First-principles data

With DFT (r2SCAN), we obtain for Ta2AlC MAX phase (space group P6_3/mmc) an averaged Ta self-IFC of 306 N/m, an averaged Al self-IFC of 119 N/m and an averaged C self-IFC of 300 N/m.

Calculations on Sc3CrO6 (scandium chromium oxide) (space group R-3) (at 600 K) with r2SCAN+U yield a phonon frequency below which 50% of the heat is carried of 95 1/cm and a phonon frequency below which 90% of the heat is carried of 241 1/cm.

Calculations on O vacancy in AgZr2(PO4)3 (space group R-3c) (site 36f at 0.02 0.2 0.2) with hybrid DFT (HSE06) (remark: further charges may be stable) yield a (0/2+) charge transition level above the VBM of 2.49 eV, a (0/2+) charge transition level below the CBM of 3.32 eV, a (-/0) charge transition level above the VBM of 4.72 eV and a (-/0) charge transition level below the CBM of 1.10 eV.

With r2SCAN+rVV10, we obtain for YHBrCl (space group R3m) an interlayer spacing in the crystal of 6.75 Å and a shortest interlayer contact of 3.78 Å.

With DFT (r2SCAN), we obtain for Li2O (lithium oxide) (space group Fm-3m) a clamped-ion dielectric constant ε∞ for polaron modeling of 2.74, a total (electronic + ionic) dielectric constant used for polaron modeling of 7.0 and a mode-averaged longitudinal polar-optical phonon energy of 91 meV.

In the lab, unstrained Ti2N (I41/amd) shows a volume of 12.58 Å³/atom (diffraction). With DFT-PBEsol, we obtain for delta′-Ti2N (-1.2% uniaxial strain along [001]) an atomic volume of 12.2 Å³ per atom.

Calculations on Zr on La's site in La2Mo2O9 (space group P1) with the study of a defect in HSE06 (with r2SCAN's lattice and size correction) yield an EA − E_VBM of the defect (HSE06) of 3.51 eV, a HSE06 depth of the defect's deepest level from the nearer band edge of 0.94 eV and a zirconium donor binding energy below the conduction band edge with the HSE06 hybrid functional of 0.94 eV.

With DFT (r2SCAN), we obtain for Pd4AgSn intermetallic (space group C2/m) a ratio of absorption cross-section to particle volume for a small sphere suspended in water at wavelengths of 400 to 700 nm of 22 μm²/μm³ and a ratio of absorption cross-section to particle volume for a small sphere suspended in water at wavelengths of 700 to 1350 nm of 5.2 μm²/μm³.